## Cs$_2$MnSiO$_4$ [Cmc2$_1$]
r2SCAN+U results
Néel temperature T$_N$: 4.3 K
mean-field critical temperature: 6.6 K
Weiss constant θ: -8.5 K
magnon bandwidth W: 0.79 meV
largest spin-wave velocity: 0.49 km/s
minimum spin-wave velocity: 0.20 km/s

## BaOsCl$_6$ [R$\bar{3}$m]
r2SCAN+rVV10 results
Néel temperature T$_N$: 42 K
mean-field critical temperature: 61 K
Weiss constant θ: -77 K
magnon bandwidth W: 16 meV
largest spin-wave velocity: 8.8 km/s
minimum spin-wave velocity: 7.3 km/s

## huntite-type LaFe$_3$(BO$_3$)$_4$
r2SCAN+U results
Néel temperature T$_N$: 34 K
mean-field critical temperature: 55 K
Weiss constant θ: -93 K
magnon bandwidth W: 7.1 meV
largest spin-wave velocity: 2.8 km/s
minimum spin-wave velocity: 2.1 km/s
experimental value: Néel temperature 22 K (by magnetisation and heat capacity, on a polycrystal)

## SrAg$_5$F$_8$ [I$\bar{4}$m2]
r2SCAN results
Néel temperature T$_N$: 43 K
mean-field critical temperature: 66 K
Weiss constant θ: -38 K
magnon bandwidth W: 38 meV
largest spin-wave velocity: 24 km/s
minimum spin-wave velocity: 11 km/s

## Mg$_2$MnSbO$_6$ [P1]
r2SCAN+U results
Néel temperature T$_N$: 8.6 K
mean-field critical temperature: 16 K
Weiss constant θ: -1.6 K

## Mg$_3$MnS$_4$ [P2/c]
r2SCAN results
Néel temperature T$_N$: 24 K
mean-field critical temperature: 35 K
Weiss constant θ: -55 K
magnon bandwidth W: 4.3 meV
largest spin-wave velocity: 2.3 km/s
minimum spin-wave velocity: 1.4 km/s

## MgCd2MnTe4 [Pmm2]
r2SCAN results
Néel temperature T$_N$: 38 K
mean-field critical temperature: 97 K
Weiss constant θ: -101 K
magnon bandwidth W: 10 meV
largest spin-wave velocity: 6.9 km/s
minimum spin-wave velocity: 2.5 km/s

## MgVSiO5 [P1]
r2SCAN+U results
Néel temperature T$_N$: 9.6 K
mean-field critical temperature: 14 K
Weiss constant θ: 9.2 K
magnon bandwidth W: 12 meV
largest spin-wave velocity: 0.97 km/s
minimum spin-wave velocity: 0.56 km/s